formula & symmetry & system & functional & remark & result & observed \\
\hline
MgPdCd & P4/nmm & wavelength: 800, thickness: 10 & PBEsol & - & least plasma energy over polarisations 5.90 eV; ratio of the second-greatest to the greatest of the three principal plasma energies 0.83; reflectance at 800 nm 84 %; plasmonic quality −ε1/ε2 at 800 nm 2.06; lightness L* 88; redness a* 1 & - \\
ordered Si$_{1.5}$Ge$_{0.5}$C & Imm2 & (100) slab, 9.6 Å film & PBE & - & surface ionization energy 5.20 eV & - \\
FeCo$_{2}$P$_{6}$ & P2$_{1}$/c & - & HSE06 & - & calculated least direct gap 1.36 eV & - \\
θ-TaN & P$\bar{6}$m2 & - & RPBE & - & density of states within about 0.2 eV of the Fermi level 0.034 states/eV per atom & - \\
alpha-Zr & - & at 6 GPa & PBEsol & doubtful & electron-phonon coupling constant λ 0.799 & Zr (hcp, P63/mmc): electron–phonon coupling constant 0.41 (by McMillan's formula, Coulomb pseudopotential taken as 0.13) \\
cubic CsGeI3 & Pm-3m & - & r²SCAN & - & volume 41.7 Å³ per atom & CsGeI3 (R3m): volume 42.79 Å³/atom (293 K, diffraction) \\
Li2PdO2 & Immm & -0.75% uniaxial strain along [010] & MACE-MPA-0 (machine-learned potential) & - & volume 10.8 Å³ per atom & unstrained Li2PdO2 (Immm): volume 10.41 Å³/atom (diffraction) \\
Ba3Lu4O9 & R3 & - & DD-r2SCANH with spin-orbit coupling & - & calculated band gap 6.11 eV & band gap 5.64 eV (powder, diffuse reflectance) \\
Na11Te4F3 & I-4m2 & - & r²SCAN & - & density 3.42 g/cm³; cohesive energy 3.02 eV/atom & - \\
Rh$_{2}$B & I4/mcm & (110) slab & PBE & perhaps lowered by a distortion & surface energy 1.61 J/m² & - \\
K2FeH7 & Imm2 & - & r²SCAN & - & density 1.75 g/cm³; energy above competing phases 2 meV/atom; cohesive energy 2.40 eV/atom & - \\
mitrofanovite Pt$_{3}$Te$_{4}$ & - & - & HSE06 with spin-orbit coupling & - & band gap by HSE06 with spin-orbit coupling 0.00 eV & - \\